AlCl3 (R-3) / r2SCAN+rVV10 / convex hull distance ΔE_hull: 0.0 meV atom⁻¹ / crystal binding energy relative to isolated atoms: 3.78 eV/atom / ρ: 2.51 g/cc [experimental value: AlCl3 (C2/m): cohesive energy 3.59 eV per atom (heats of formation); AlCl3 (monoclinic, C2/m): density 2.48 g/cm³ (calculated from unit cell)]
Bi2PtRuZr2 (I-42d, no. 122) / r²SCAN / largest squared electromechanical coupling factor for thickness-shear vibration: 3.7 % / largest effective transverse piezoelectric coefficient of a clamped film: 0.95 C/m² / maximum thin-film energy harvesting figure of merit: 3.7 GPa
S5SnSr4 (R-3m, no. 166) / r²SCAN / volume per atom: 27 Å³ per atom
PdSnTe (P213, no. 198) / r²SCAN / shear modulus of elasticity: 34.2 GPa / E-modulus: 90.5 GPa / negative ratio of transverse to axial strain: 0.32 / ρ: 8.26 g/cc / bulk modulus (K): 86.0 GPa / universal anisotropy index (5G_V/G_R + K_V/K_R − 6): 0.39
W5Ge3 (I4/mcm) / r²SCAN / average on-site harmonic force constant for tungsten: 198 N/m / average on-site harmonic force constant for germanium: 209 N/m
SSeSi (Cmmm, no. 65), P_Si / r2SCAN+rVV10 with HSE06 band edges / ZPL for capture of a valence-band hole (initial charge state 0): 1.56 eV / reorganization energy for hole capture by the q = 0 defect: 0.89 eV / average phonon energy for hole capture in charge state 0: 26 meV / lower bound to the Huang-Rhys S factor for hole capture at a centre in charge state 0: 33.9 / classical barrier ΔE_b for non-radiative hole capture in the 0 charge state: 0.13 eV / PL band maximum ħω_max for radiative capture of a VBM hole in charge state 0: 0.67 eV
KLi5F6 (C2/m) / HSE06+BSE / ground-state direct-exciton binding energy: 2.182 eV / photon energy of the first optically allowed exciton resonance: 7.498 eV / refractive index at 589 nm including excitonic effects: 1.490
Cu4HfSi2 (P42/mnm, no. 136) / r²SCAN / EFG V_zz (Hf): 5.41 ×10²¹ V/m² / η_Q(Hf): 0.57 / absolute value of eQV_zz/h at the hafnium nucleus: 441 MHz / max. NQR freq. (Hf): 91.3 MHz / EFG V_zz (Cu): -1.07 ×10²¹ V/m² / η_Q(Cu): 0.16
CdO8Pu2 (C2/m, no. 12) / r²SCAN / Pu-projected spin moment magnitude from a calculation with spin-orbit coupling: 0.88 μB
Se3Sn (P21/m, no. 11) / r2SCAN+rVV10 / solar energy absorption of an opaque layer: 49 % / T_lum (film thickness 10 nm): 28 % / width of the energy range where the principal components of Re ε differ in sign: 0.00 eV / absorptive part ε_2 of the interband dielectric function averaged from 800 to 2500 nm: 26
Hf8NiTe6 (Pmmn, no. 59) / r²SCAN / elastic tensor component C44: 28.1 GPa / elastic tensor component C55: 39.3 GPa / elastic tensor component C66: 46.0 GPa
Ca3Ni7B2 (R-3m), electrons / r2SCAN + SOC (remark: The undoped crystal's own electrons and holes change the coefficient by 10 μV/K or more up to 10²¹ per cm³ at 300 K, up to 10²¹ at 600 K and up to 10²¹ at 900 K, and the second set's often at heavier doping and lower temperature too. Those values hang on the overlap, and on giving electrons and holes the same relaxation time. r2SCAN can close a real gap. HSE06 gives these bands no gap) / thermoelectric power at 600 K and a carrier density of 1e+18 cm⁻³: -24 μV K⁻¹ / thermoelectric power at 600 K and a carrier density of 1e+19 cm⁻³: -24 μV K⁻¹ / thermoelectric power at 600 K and a carrier density of 1e+20 cm⁻³: -26 μV K⁻¹ / thermoelectric power at 600 K and a carrier density of 1e+21 cm⁻³: -32 μV K⁻¹
tetragonal zirconia(101)/Ba2ZnAs2(010) heterojunction / r2SCAN+rVV10 with HSE06 band edges / valence-band offset (ZrO2 minus Ba2ZnAs2): -3.74 eV / conduction-band offset (ZrO2 minus Ba2ZnAs2): 0.84 eV
K3Au5Tl (Imma) / r²SCAN / compression modulus: 43 GPa
Rb2UO2Cl4·2H2O (P-1, no. 2) / r²SCAN / K/G: 2.84 / longitudinal wave speed c_L: 2.55 km s⁻¹ / sound velocity v_T (shear mode): 1.25 km s⁻¹ / Debye velocity: 1.40 km s⁻¹ / Debye temperature: 154 K / minimum lattice thermal conductivity: 0.38 W/(m·K)
tetragonal O4TiZn2, Al_Zn, Wyck. 4a, frac. coords. 0 0.24 0, most defect-favoring growth limit / r2SCAN with HSE06 band edges (remark: further charges may be stable) / formation energy in the +1 charge state with the Fermi level at the valence band maximum: -3.12 eV / formation energy in the 0 charge state with the Fermi level at the valence band maximum: 0.43 eV
Nb2O17Zr6 (C2, no. 5) / r²SCAN / hydrostatic pressure coefficient of the energy gap: 2.5 meV/GPa / theoretical volumetric deformation potential of the energy gap: -0.45 eV / bulk modulus (K): 185 GPa
Ba2FeO6Te (C2/m, no. 12) / r2SCAN+U / Te–O nearest-neighbor distance: 1.92 Å / Fe–O nearest-neighbor distance: 2.02 Å / Ba–O nearest-neighbor distance: 2.77 Å
SnWZnOx glass (Sn:W:Zn = 71:16:13) / r2SCAN+rVV10 (remark: a learned potential made the glass) / c_v (harmonic, 100 K): 0.158 J/g·K / c_v (harmonic, 150 K): 0.233 J/g·K / c_v (harmonic, 200 K): 0.290 J/g·K / c_v (harmonic, 250 K): 0.334 J/g·K / c_v (harmonic, 300 K): 0.366 J/g·K / c_v (harmonic, 400 K): 0.409 J/g·K
Bi2MnInO6 (P1) / r2SCAN+U / theoretical energy gap: 1.2 eV
1T-Se2Ti, uniaxial [11-20] strain of +2.4% / vdW-DF3-opt2 / theoretical energy gap: 0.0 eV [experimental value: unstrained Se2Ti (1T, normal state (1x1x1), P-3m1): band gap 0.07 eV (300 K, earlier equilibrium experiments)]
Ba2In3SnZn4 (P-4m2, no. 115) / r²SCAN / number of electrons in occupied 5p states per Ba atom: 6.0 / band center ε_5p − E_F of occupied Ba states: -13.64 eV / number of electrons in occupied 3d states per Zn atom: 10 / band center ε_3d − E_F of occupied Zn states: -7.37 eV / number of electrons in occupied 5s states per In atom: 1.6 / band center ε_5s − E_F of occupied In states: -5.39 eV
Mg6MnSe8 (Fm-3m, no. 225) / r²SCAN / magnetic moment per atom: 0.0 μB per atom
O3SrZr (Imma, no. 74) / r²SCAN / mean net atomic charge of Sr from Bader analysis: 1.62 e / mean net atomic charge of Zr from Bader analysis: 2.65 e / mean net atomic charge of O from Bader analysis: -1.42 e